First-principles data

Q: What does r2SCAN+rVV10 give for Ba7BiSe5 (space group Cmcm, No. 63)?
A: The 5p orbital population per Ba atom (occupied states) is 6.0, the barycentre of the filled part of the Ba 5p band referenced to the Fermi energy is -14.36 eV, the 6s orbital population per Bi atom (occupied states) is 1.8, the barycentre of the filled part of the Bi 6s band referenced to the Fermi energy is -10.10 eV, the 6p orbital population per Bi atom (occupied states) is 4.9 and the barycentre of the filled part of the Bi 6p band referenced to the Fermi energy is -1.61 eV.

Task: estimate the r2SCAN result for NbNiIn (space group I4mm, No. 107).
Answer: reflectivity at 450 nm 50 %, reflectivity at 550 nm 56 %, reflectivity at 633 nm 50 % and reflectivity at 650 nm 49 %

Task: estimate the r2SCAN+rVV10 result for C8H9NO4S (space group P-1, No. 2).
Answer: C44 6.1 GPa, C55 11.8 GPa, C66 5.9 GPa, C14 0.7 GPa, C15 -7.0 GPa and C16 -2.6 GPa

Task: estimate the HSE06 result for YInSiGeO7 (space group P1, No. 1).
Answer: density ρ 4.859 g/cm3, mean NN distance 1.767 Å, unit cell dimension a 4.817 Å, cell length b 5.559 Å, lattice constant c 5.622 Å and average bond length from Ge to its 4 closest atoms 1.742 Å

Q: What does r2SCAN give for Fe3Ir (space group P2/m, No. 10)?
A: The calculated fundamental gap including spin–orbit effects is 0.00 eV.

Task: estimate the r2SCAN + SOC result for electron transport in BiCdS2Br (space group C2/m, No. 12).
Answer: peak τ-scaled power factor σS²/τ at 300 K 9.2 ×10¹⁰ W/(m K² s), peak τ-scaled power factor σS²/τ at 600 K 16 ×10¹⁰ W/(m K² s) and peak τ-scaled power factor σS²/τ at 900 K 19 ×10¹⁰ W/(m K² s)

Task: estimate the HSE06 result for a (100) slab of Cu2SiSeTe2 (space group Cmc21, No. 36) (12.2 Å thick).
Answer: calculated minimum direct band gap 1.592 eV

Task: estimate the rev-vdW-DF2 result for Sb4Te3 (space group R-3m) (+2.4% uniaxial strain along [0001]).
Answer: strain energy per atom 1.673 meV per atom and uniaxial normal stress (compression negative) 0.681 GPa

Task: estimate the r2SCAN result for F on O's site next to interstitial H in cubic Y2O3 (space group Ia-3).
Answer: metastable trap level Et − Ev (2+/1+) 3.85 eV and metastable trap level Et − Ev (1+/0) 0.82 eV

Q: What does r2SCAN give for Fe6ZnGe (space group P-6m2, No. 187)?
A: The bare plasma frequency ωpl is 4.32 eV, the root-mean-square Fermi velocity is 4.20 ×10⁵ m/s, the ρ0λ product is 13.4 ×10⁻¹⁶ Ω m², the ħω_p,min is 3.80 eV, the largest intraband plasma frequency is 5.22 eV and the ρ0λ along the best axis is 10.1 ×10⁻¹⁶ Ω m².

Task: estimate the r2SCAN+rVV10 result for Sn3Te2S (space group Immm, No. 71).
Answer: volume-normalized absorption cross section of a small nanosphere in water (400–700 nm) 9.1 μm²/μm³ and volume-normalized absorption cross section of a small nanosphere in water (700–1350 nm) 2.0 μm²/μm³

Q: What does r2SCAN give for RbBiO2 (space group C2/c) (at 300 K)?
A: The median vg of heat-carrying phonons along the direction of lowest κ is 0.96 km/s and the median lifetime of heat-carrying phonons along the direction of lowest thermal conductivity is 19 ps.

Q: What does r2SCAN give for YPtIn2 (space group Cmcm, No. 63)?
A: The volume is 22.0 Å³ per atom.

Q: What does r2SCAN give for BaZnV2O7 (space group P21/c, No. 14) (300 K)?
A: The 50% quantile of the κL-weighted phonon frequency distribution is 54 cm⁻¹ and the 90% quantile of the κL-weighted phonon frequency distribution is 419 cm⁻¹.

Q: What does r2SCAN+rVV10 give for C2H4N8O2Zn (space group C2/c, No. 15)?
A: The compression modulus is 38 GPa.

Task: estimate the r2SCAN+rVV10 result for Y2SnBi (space group Cmcm, No. 63).
Answer: 4d orbital population per Y atom (occupied states) 2.0, 5s orbital population per Sn atom (occupied states) 1.4, barycentre of the filled part of the Sn 5s band referenced to the Fermi energy -7.55 eV, 5p orbital population per Sn atom (occupied states) 3.0, barycentre of the filled part of the Sn 5p band referenced to the Fermi energy -2.36 eV and 6s orbital population per Bi atom (occupied states) 1.6

Task: estimate the r2SCAN+rVV10 result for Rb2GeCl5F (space group I4mm, No. 107).
Answer: enthalpy of formation -1.91 eV/atom

Q: What does r2SCAN+rVV10 give for Tl4GeS4 (space group Cc, No. 9)?
A: The rigidity modulus is 6.8 GPa, the Young modulus is 18.7 GPa, the ν is 0.37, the density ρ is 6.88 g/cm3, the bulk modulus −V(∂P/∂V) is 23.0 GPa and the universal elastic anisotropy (AU) is 2.4.
In experiments on Tl4GeS4 (monoclinic), the density is 6.74 g/cm³ (directly measured density).

Q: What does r2SCAN give for YPt6Sb (space group P4/mmm, No. 123)?
A: The interband part of Im ε(ω) at a photon energy of 0.5 eV is 21, the interband part of Im ε(ω) at a photon energy of 0.75 eV is 28, the interband part of Im ε(ω) at a photon energy of 1 eV is 35, the interband part of Im ε(ω) at a photon energy of 1.25 eV is 37, the interband part of Im ε(ω) at a photon energy of 1.5 eV is 35 and the interband part of Im ε(ω) at a photon energy of 2 eV is 28.

Q: What does r2SCAN+rVV10 give for BaSr2SbN (space group P4/mmm)?
A: The ε′(633 nm) is 10 and the absorptive part ε2 of the complex permittivity for 633 nm light is 5.0.

Task: estimate the r2SCAN with HSE06 band edges result for Hf_Sr in tetragonal SrHfO3 (in the growth regime where the defect forms most readily) (remark: The perfect crystal gains by a distortion that a defect or a carrier set off in another calculation, so it is probably unstable at 0 K, and these numbers are for the undistorted form).
Answer: defect formation energy at the valence band maximum (q = +2) -6.67 eV, defect formation energy at the valence band maximum (q = 0) 3.41 eV, defect formation energy at the valence band maximum (q = -1) 8.71 eV and defect formation energy at the valence band maximum (q = -2) 14.16 eV

Task: estimate the r2SCAN+rVV10 result for the Im-3m W(110)/I-42d CuAlTe2(001) interface, coincidence cell 2.
Answer: minimum interfacial distance 2.61 Å and interface dipole Δ -0.659 eV

Task: estimate the r2SCAN result for SrCu(TeO3)2 (space group C2/c, No. 15).
Answer: rigidity modulus 22.5 GPa, Young modulus 58.5 GPa, ν 0.30, density ρ 5.04 g/cm3, bulk modulus −V(∂P/∂V) 45.5 GPa and universal elastic anisotropy (AU) 1.5

Task: estimate the r2SCAN+rVV10 result for C18H26K2N2O4S4 (space group P-1).
Answer: effective DOS Nv (T = 300 K) 8.5e+20 per cm³ and energy offset between the first and second valence bands 0.09 eV

Q: What does r2SCAN give for B19 TiPt (space group Pmma) (+1.5% uniaxial strain along [001])?
A: The volume is 15.5 Å³ per atom.
Experimentally, unstrained TiPt (Pm-3m) has a volume of 16.26 Å³/atom (diffraction).

Q: What does r2SCAN give for Mg2AgZn6 (space group C2/m, No. 12)?
A: The interband part of Im ε(ω) at a photon energy of 3 eV is 11 and the interband part of Im ε(ω) at a photon energy of 5 eV is 1.9.

Task: estimate the r2SCAN result for AgPt(SO4)2 (space group C2/m, No. 12).
Answer: electron effective mass 3.50 mₑ

Q: What does rev-vdW-DF2 give for orthorhombic SiSe2?
A: The calculated minimum direct band gap is 1.657 eV.

Task: estimate the r2SCAN result for Zr2NbPt (space group Ama2).
Answer: ε′(633 nm) -13 and absorptive part ε2 of the complex permittivity for 633 nm light 31

Q: What does r2SCAN give for Ca2YIn (space group P4mm, No. 99)?
A: The magnetization is 0.016 T and the spin polarisation at the Fermi level is 4 %.

Q: What does HSE06 give for Al on La's site next to Sr on La's site in hexagonal La2O3 (space group P-3m1)?
A: The pair binding energy (positive = bound) for (Al_La–Sr_La)⁰ from Al_La¹⁺ + Sr_La¹⁻ is 0.26 eV and the pair binding energy (positive = bound) for (Al_La–Sr_La)¹⁻ from Al_La⁰ + Sr_La¹⁻ is 0.14 eV.

Q: What does r2SCAN+rVV10 give for LaYHfSe5 (space group P21/c, No. 14)?
A: The net spin moment is 0.00 μ_B/atom.